DFT results

With HSE, we obtain for Pu$_2$Li$_3$Cl$_8$ in No. 2 a computed band-gap energy of 0.42 eV.
With HSE, we obtain for NiFeSb$_6$ in No. 12 a computed band-gap energy of 0.07 eV. Experiment gives NiFeSb6 (alloy, Im-3) a band gap of 0.16 eV (approximate).
Calculations on PdNi$_3$Sb$_3$ in No. 63 with r2SCAN+rVV10 yield a computed band-gap energy of 0.00 eV.
Calculations on MnCd$_4$Te$_4$Se in No. 82 with HSE yield a computed band-gap energy of 1.85 eV.
With HSE, we obtain for kurnakovite (MgB$_3$O$_3$(OH)$_5$·5H$_2$O) a computed band-gap energy of 7.10 eV.
Calculations on TiSc$_5$ in No. 65 with r²SCAN yield a computed band-gap energy of 0.00 eV.
Calculations on Cr$_3$KS$_3$ in No. 176 with r²SCAN yield a computed band-gap energy of 1.01 eV.
Calculations on Zn$_4$PdCu$_2$ in No. 139 (same cell size and shape as Ir$_2$PdZn$_4$) with LDA yield a computed band-gap energy of 0.00 eV.
Calculations on HfBa$_2$OS$_3$ in No. 71 (biaxial ε$_∥$ = +1%, (001) plane) with MN15-L yield a computed band-gap energy of 2.22 eV.
With r²SCAN, we obtain for Fe$_5$V$_3$ in No. 65 a computed band-gap energy of 0.00 eV.
Calculations on MgPd3 in I4/mmm with r²SCAN yield a computed band-gap energy of 0.00 eV.
Calculations on Al$_2$Os in No. 139 with r2SCAN+D4 yield a computed band-gap energy of 0.46 eV.
With HSE, we obtain for Hf$_2$Ba$_3$K$_2$O$_5$ClF$_5$ in No. 129 a computed band-gap energy of 5.12 eV.
With HSE, we obtain for Cd$_2$AuAg$_3$O$_8$ in No. 2 a computed band-gap energy of 2.09 eV.
With LAK, we obtain for GaZnPt in No. 189 a computed band-gap energy of 0.00 eV.
With HSE, we obtain for Os$_2$CoF$_{12}$ in No. 2 a computed band-gap energy of 3.26 eV.